{"compound": "Rb2PtH4", "space_group": "I4/mmm", "method": "r²SCAN", "mean atomic volume [Å3/atom]": 20.9}
{"compound": "AgGeCl3", "space_group": "R-3", "method": "GGA-PBE", "mean atomic volume [Å3/atom]": 27.4}
{"compound": "fcc lanthanum", "method": "LDA", "mean atomic volume [Å3/atom]": 32.4, "observed": "volume = 37.30 Å³/atom (diffraction)"}
{"compound": "chromium borate", "space_group": "Pnma", "method": "GGA-PBE", "mean atomic volume [Å3/atom]": 9.1, "observed": "CrBO3 (R-3c): volume = 8.59 Å³/atom (diffraction)"}
{"compound": "CsGdCl4", "space_group": "P-1", "method": "r²SCAN", "mean atomic volume [Å3/atom]": 31.4}
{"compound": "HgCr2O4", "space_group": "Fd-3m", "method": "HSE06", "mean atomic volume [Å3/atom]": 11.6, "observed": "volume = 11.53 Å³/atom (293 K, diffraction)"}
{"compound": "YCr3(BO3)3", "space_group": "R32", "method": "GGA-PBE", "mean atomic volume [Å3/atom]": 12.3}
{"compound": "diamond-cubic germanium", "method": "LDA", "mean atomic volume [Å3/atom]": 22.2, "observed": "volume = 22.63 Å³/atom (diffraction)"}
{"compound": "TaMo2", "space_group": "P-3m1", "method": "PET-MAD-S 1.6 (machine-learned potential)", "mean atomic volume [Å3/atom]": 16.4}
{"compound": "zinc-blende CdTe", "space_group": "F-43m", "system": "at 6 GPa", "method": "MACE-MPA-0 (machine-learned potential)", "mean atomic volume [Å3/atom]": 32.4, "observed": "CdTe (F-43m) at ambient pressure: volume = 34.01 Å³/atom (diffraction)"}
{"compound": "NaBeNbO4", "space_group": "I-4", "method": "HSE06", "mean atomic volume [Å3/atom]": 14.1}
{"compound": "zinc-blende ZnO", "method": "LDA", "mean atomic volume [Å3/atom]": 11.3, "observed": "ZnO (P63mc): volume = 11.90 Å³/atom (293 K, diffraction)"}